Q: What does r2SCAN meta-GGA give for Cl$_3$GaMg [Pnma, No. 62]?
A: The calculated least direct gap is 3.52 eV.

Q: What does r²SCAN+rVV10 give for Tl5ScO4 [P21/m]?
A: The density is 9.25 g/cm³, the energy above competing phases is 40 meV/atom and the cohesive energy is 4.19 eV/atom.

Task: estimate the r2SCAN meta-GGA result for KUN2 [R-3m].
Answer: largest atomic moment 0.94 μB, magnetisation 0.00 T and lead of parallel spins over the best other order -10 meV per magnetic atom

Task: estimate the r2SCAN meta-GGA result for cubic Laves phase Be$_2$Ta.
Answer: phonon-limited resistivity at 300 K along the best direction in r2SCAN 28.79 μΩ cm, ratio of the highest to the lowest resistivity by direction in r2SCAN 1, phonon-limited resistivity at 77 K by Ziman's formula in r2SCAN 3.57 μΩ cm, rise of the phonon-limited resistivity with temperature at 300 K 0.42 % per K, Drude lifetime of the electrons at 300 K in r2SCAN 14.0 fs and plasma energy in r2SCAN 3.48 eV

Task: estimate the MACE-MPA-0 (machine-learned potential) result for rock-salt LuS [Fm-3m, No. 225].
Answer: volume 19.7 Å³/atom
Experiment gives it a volume of 19.21 Å³/atom (diffraction).

Task: estimate the r²SCAN with the coupling to phonons result for H$_8$Y$_2$Zr [R-3m, No. 166].
Answer: Sommerfeld coefficient γ in r2SCAN 3.53 mJ/(mol K²)

Q: What does r2SCAN meta-GGA give for L12 ZrIr3 [Pm-3m] (+3% biaxial strain in the (001) plane)?
A: The volume is 16.0 Å³/atom.
As measured, unstrained ZrIr3 (Pm-3m) has a volume of 15.29 Å³/atom (diffraction).

Q: What does optB86b-vdW give for BiTeTh [P4/nmm, No. 129]?
A: The density is 10.15 g/cm³, the energy above competing phases is -31 meV/atom and the states at Fermi level is 0.52 per eV per atom.

Q: What does r2SCAN meta-GGA give for BaFeH$_8$Mg$_2$ [P-3m1, No. 164]?
A: The calculated band gap is 1.92 eV.

Task: estimate the r²SCAN+rVV10 result for NiPtZn$_2$ [Pbcm, No. 57] (without spin polarization).
Answer: shear modulus 45 GPa and Young's modulus 125 GPa

Q: What does MACE-MPA-0 (machine-learned potential) give for CuInTi$_2$ [I4/mmm, No. 139] (remark: without LO-TO splitting)?
A: The highest zone-center phonon frequency is 234 cm-1.

Q: What does DFT (PBEsol) give for B1 HfN (-1.2% (110) biaxial strain)?
A: The volume is 11.2 Å³/atom.
In the lab, unstrained HfN (Fm-3m) shows a volume of 11.53 Å³/atom (diffraction).

Task: estimate the DFT (PBEsol) result for Cd$_4$GeN$_8$Si$_2$Sn [P1, No. 1].
Answer: mean electron effective mass 0.18 m_e

Task: estimate the PBE0@PBE result for Te$_2$TlY [R-3m, No. 166] (in the KYTe$_2$ lattice).
Answer: calculated smallest direct gap 2.708 eV

Task: estimate the HSE06@PBE result for cubic Li$_3$Sb ([001], [110] shear strain component = +5.4%).
Answer: calculated band gap 1.04 eV
In experiments on unstrained Li3Sb (β, Fm-3m), the band gap is 1.25 eV.

Task: estimate the r2SCAN meta-GGA result for HfSi$_2$ [Cmcm, No. 63] (in the TiSi$_2$ lattice).
Answer: calculated band gap 0.00 eV
When unstrained HfSi2 (Cmcm) is measured, the band gap is 0 eV (metallic, no gap).

Q: What does DFT-LDA give for a 2D form of rhombohedral Bi$_2$Se$_3$ (2L)?
A: The cleavage energy is 0.33 J/m2.

Q: What does DFT (PBEsol) give for AlInP$_2$ [P3m1, No. 156] (-4.5% biaxial strain parallel to (0001), zero out-of-plane strain)?
A: The calculated band gap is 1.00 eV.
When Al0.5In0.5P (alloy, F-43m) is measured, the smallest direct gap is 2.61 eV (film, 6e+17 carriers per cm³, p-type cladding layer in laser structure, photoreflectance).

Q: What does PBE0 give for AgF$_6$LuPb [P-3, No. 147]?
A: The net magnetic moment is 0.00 μB/atom.

Task: estimate the PBEsol on HSE06 bands with spin–orbit coupling result for MgO$_2$Zn [P3m1, No. 156] (-1.5% (0001) biaxial strain).
Answer: electron mobility at 300 K (mean over directions) 182.2 cm²/(V s), electron mobility at 300 K (in the strained plane, on average) 196.7 cm²/(V s) and electron mobility at 300 K (normal to the strained plane) 153.3 cm²/(V s)

Task: estimate the r2SCAN meta-GGA result for stibivanite (O$_5$Sb$_2$V) [C2/c, No. 15].
Answer: density 5.14 g/cm³, energy above competing phases -3 meV/atom and cohesive energy 4.87 eV/atom
In the lab, O5Sb2V (C2/c) shows a density of 5.12 g/cm³ (stibivanite).

Task: estimate the r²SCAN+U+rVV10 result for H$_3$NiO$_3$ [P1, No. 1].
Answer: calculated least direct gap 1.05 eV

Task: estimate the DFT-LDA result for I$_2$Pb [P-3m1, No. 164].
Answer: density 6.52 g/cm³
In experiments on it, the density is 6.16 g/cm³ (hexagonal (brucite type)).

Task: estimate the DFT (PBE) result for trigonal B$_4$NdO$_{12}$Sc$_3$ [R32, No. 155].
Answer: density 3.79 g/cm³ and energy above competing phases -10 meV/atom

Task: estimate the r²SCAN+rVV10 with independent particles and HSE06's gap result for Br$_4$KSb [C2/c, No. 15].
Answer: electronic permittivity by independent particles 4.36, Abbe number 11.4, spread of the onset of absorption between polarisations 0.16 eV and absorption coefficient at 589 nm 0.00 per μm

Task: estimate the a learned potential, on a structure that the potential relaxed and DFT didn't result for BaYb2SiO5 [I4/mcm].
Answer: volume by a learned potential, on a structure that it relaxed and DFT didn't 13.58 Å³ per atom, formation energy by a learned potential, on a structure that it relaxed and DFT didn't -3.290 eV per atom and energy above rivals by a learned potential, on a structure that it relaxed and DFT didn't 58 meV per atom

Task: estimate the MACE-MPA-0 (machine-learned potential) result for AlIrRhTi [P4mm, No. 99].
Answer: lowest optical phonon at the zone centre (negative if imaginary) 98.22 cm⁻¹

Task: estimate the r2SCAN meta-GGA result for CSc$_3$Zn [Pm-3m, No. 221] (remark: doubtful: it includes the strain energy of another functional's geometry).
Answer: formation energy -0.55 eV/atom

Task: estimate the r²SCAN+U result for CePa2O7 [R-3m].
Answer: formation energy -3.90 eV/atom

Task: estimate the r2SCAN meta-GGA result for CuSbYb [P6$_3$/mmc, No. 194].
Answer: density 8.89 g/cm³, energy above competing phases -24 meV/atom and cohesive energy 3.60 eV/atom

Task: estimate the r2SCAN meta-GGA result for BaSmMn2O6 [Imm2].
Answer: volume 11.7 Å³/atom

Q: What does BLYP give for BaCl$_6$Sr$_2$ [P-6, No. 174] (-4.5% (0001) biaxial strain) (remark: doubtful)?
A: The hole mass (harmonic mean over directions) is 1.311 m_e.